The measured electron affinity of cerium is 0.60 eV.

The electron affinity of praseodymium is 0.11 eV.

The electron affinity of neodymium is 0.097 eV.

The element europium has an electron affinity of 0.12 eV.

Gadolinium's electron affinity is 0.21 eV.

Terbium's electron affinity is 0.13 eV.

The element dysprosium has an electron affinity of 0.015 eV.

Ytterbium has no positive electron affinity: its atomic anion is unbound.

What is the electron affinity of lutetium? It is 0.24 eV.

Hafnium has an electron affinity of 0.18 eV.